Benchmark for LaPtGe (I41md)

Lattice constant c: lab: 14.955 Å (powder XRD); 14.965 Å (tetragonal LaPtSi-type, ordered ternary variant of alpha-ThSi2, 300 K, powder XRD) | calculated: PBEsol 14.92 Å; PBE 15.11 Å; r2SCAN 15.02 Å
Bulk modulus: lab: 144 GPa (tetragonal, non-centrosymmetric ordered alpha-ThSi2 type, 300 K, high-pressure synchrotron powder XRD) | calculated: r2SCAN 108 GPa; PBEsol 111 GPa
Lattice constant a: lab: 4.266 Å (tetragonal LaPtSi-type, ordered ternary variant of alpha-ThSi2, 300 K, powder XRD); 4.265 Å (tetragonal, non-centrosymmetric ordered alpha-ThSi2 type, 300 K, synchrotron powder XRD); 4.266 Å (powder XRD) | calculated: PBE 4.303 Å; PBEsol 4.245 Å; r2SCAN 4.29 Å
Superconducting temperature: lab: 3.53 K (tI12 (LaPtSi type)); 2.9 K (by heat capacity, on a polycrystal); 3.4 K | calculated: anisotropic Eliashberg theory in r2SCAN 6.6 K; r2SCAN 5.8 K; PBEsol with spin–orbit coupling, by Allen and Dynes formula 4.7 K; r2SCAN, by Allen and Dynes formula 6.3 K; PBEsol with spin–orbit coupling, by McMillan's formula 4.5 K; r2SCAN, by McMillan's formula 6 K; PBEsol with spin–orbit coupling 4.3 K
Electron-phonon coupling: lab: 0.67 (tetragonal LaPtSi-type, ordered ternary variant of alpha-ThSi2, by McMillan's formula, specific heat and Tc) | calculated: PBEsol 0.931; PBEsol with spin–orbit coupling 0.86; r2SCAN 0.95
Band gap: lab: 0 eV (a metal, no gap) | calculated: PBEsol 0.00 eV; AM05 0.00 eV; WC 0.00 eV; TPSS 0.00 eV; HSE06 0.00 eV; revTPSS 0.00 eV; SCAN+rVV10 0.00 eV; r2SCAN 0.00 eV; vdW-DF-cx 0.00 eV; r2SCAN+SOC 0.00 eV; r2SCAN+rVV10 0.00 eV; PBE 0.00 eV